r2SCAN+DMFT at 600 K with a fixed double counting, paramagnetic gives 2H-NbS₂ (space group P6₃/mmc) (double counting: fixed, bands: r2scan, kelvin: 600) an Eg (DMFT, paramagnetic) of 0.0 eV, a correlation-induced mass enhancement calculated with DMFT of 1.20, a Sommerfeld parameter γ per f.u. in dynamical mean-field theory (DMFT) of 7.6 mJ/(mol K²), a maximum persistent local magnetic moment along one axis in the paramagnetic state (DMFT) of 0.24 μ_B and a largest equal-time local moment ⟨m_z²⟩^(1/2) from dynamical mean-field theory (DMFT) of 1.68 μ_B. When NbS2 (2H, P63/mmc) is measured, the Sommerfeld coefficient is 18 mJ/(mol K²) (approximate value). When NbS2 (P63/mmc) is measured, the band gap is 0 eV (a metal, no gap).
PBEsol+DMFT at 600 K with a fixed double counting, paramagnetic predicts that YNi5 (space group P6/mmm) has an Eg (DMFT, paramagnetic) of 0.0 eV, a correlation-induced mass enhancement calculated with DMFT of 1.68, a Sommerfeld parameter γ per f.u. in dynamical mean-field theory (DMFT) of 35.7 mJ/(mol K²), a largest equal-time local moment ⟨m_z²⟩^(1/2) from dynamical mean-field theory (DMFT) of 1.03 μ_B and a maximum persistent local magnetic moment along one axis in the paramagnetic state (DMFT) of 0.18 μ_B. Experimentally, it has a band gap of 0 eV (Haucke compound, a metal, no gap) and a Sommerfeld coefficient of 36.42 mJ/(mol K²) (Haucke compound, polycrystal, low-temperature calorimetry).
PBEsol+DMFT at 600 K with a fixed double counting, paramagnetic gives the Ni-Ga compound Ni₃Ga (space group Pm3̄m) an Eg (DMFT, paramagnetic) of 0.0 eV, a correlation-induced mass enhancement calculated with DMFT of 1.68, a Sommerfeld parameter γ per f.u. in dynamical mean-field theory (DMFT) of 22.6 mJ/(mol K²), a largest equal-time local moment ⟨m_z²⟩^(1/2) from dynamical mean-field theory (DMFT) of 1.01 μ_B and a maximum persistent local magnetic moment along one axis in the paramagnetic state (DMFT) of 0.16 μ_B. When it is measured, the band gap is 0 eV (Cu3Au type, a metal, no gap) and the Sommerfeld coefficient is 24 mJ/(mol K²) (Cu3Au type).
PBEsol+DMFT at 600 K with a fixed double counting, paramagnetic gives tetragonal Nb₃Si an Eg (DMFT, paramagnetic) of 0.0 eV, a correlation-induced mass enhancement calculated with DMFT of 1.09, a Sommerfeld parameter γ per f.u. in dynamical mean-field theory (DMFT) of 6.2 mJ/(mol K²), a largest equal-time local moment ⟨m_z²⟩^(1/2) from dynamical mean-field theory (DMFT) of 1.74 μ_B and a maximum persistent local magnetic moment along one axis in the paramagnetic state (DMFT) of 0.07 μ_B. In the lab, it shows a band gap of 0 eV (Ti3P type, a metal, no gap). In the lab, Nb3Si (A15, Pm-3n) shows a Sommerfeld coefficient of 24 mJ/(mol K²).
PBEsol+DMFT at 300 K with a fixed double counting, paramagnetic predicts that FeB-type MnB (double counting: fixed, bands: pbesol, kelvin: 300) has an Eg (DMFT, paramagnetic) of 0.0 eV, a correlation-induced mass enhancement calculated with DMFT of 4.58, a Sommerfeld parameter γ per f.u. in dynamical mean-field theory (DMFT) of 30.1 mJ/(mol K²), a maximum persistent local magnetic moment along one axis in the paramagnetic state (DMFT) of 1.15 μ_B and a largest equal-time local moment ⟨m_z²⟩^(1/2) from dynamical mean-field theory (DMFT) of 2.27 μ_B. In the lab, it shows a band gap of 0 eV (a metal, no gap) and a Sommerfeld coefficient of 5.48 mJ/(mol K²).
r2SCAN+DMFT at 600 K with U = 1 eV, J = 0.2 eV and a fixed double counting, paramagnetic gives CsCl-type TiFe (u: 1.0, j: 0.2, double counting: fixed, bands: r2scan, kelvin: 600) an Eg (DMFT, paramagnetic) of 0.0 eV, a correlation-induced mass enhancement calculated with DMFT of 1.00, a Sommerfeld parameter γ per f.u. in dynamical mean-field theory (DMFT) of 0.8 mJ/(mol K²), a maximum persistent local magnetic moment along one axis in the paramagnetic state (DMFT) of 0.00 μ_B and a largest equal-time local moment ⟨m_z²⟩^(1/2) from dynamical mean-field theory (DMFT) of 1.48 μ_B. When TiFe (CsCl type, Pm-3m) is measured, the band gap is 0 eV (a metal, no gap) and the Sommerfeld coefficient is 0.18 mJ/(mol K²) (annealed).
PBEsol+DMFT at 600 K with a fixed double counting, paramagnetic gives the Ti-V compound TiV₃ (space group P4/nmm) an Eg (DMFT, paramagnetic) of 0.0 eV, a correlation-induced mass enhancement calculated with DMFT of 1.34, a Sommerfeld parameter γ per f.u. in dynamical mean-field theory (DMFT) of 23.8 mJ/(mol K²), a largest equal-time local moment ⟨m_z²⟩^(1/2) from dynamical mean-field theory (DMFT) of 2.02 μ_B and a maximum persistent local magnetic moment along one axis in the paramagnetic state (DMFT) of 0.58 μ_B. In the lab, V0.75Ti0.25 (alloy, bcc, Im-3m) shows a Sommerfeld coefficient of 10.6 mJ/(mol K²) (normal state).
r2SCAN+DMFT at 600 K with a fixed double counting, paramagnetic predicts that C54-TiSi₂ has an Eg (DMFT, paramagnetic) of 0.0 eV, a correlation-induced mass enhancement calculated with DMFT of 1.10, a Sommerfeld parameter γ per f.u. in dynamical mean-field theory (DMFT) of 2.6 mJ/(mol K²), a largest equal-time local moment ⟨m_z²⟩^(1/2) from dynamical mean-field theory (DMFT) of 1.63 μ_B and a maximum persistent local magnetic moment along one axis in the paramagnetic state (DMFT) of 0.03 μ_B. As measured, it has a band gap of 0 eV (face-centred orthorhombic, a metal, no gap) and a Sommerfeld coefficient of 3.36 mJ/(mol K²) (from 1.6 to 22 K, from the heat capacity, on a single crystal).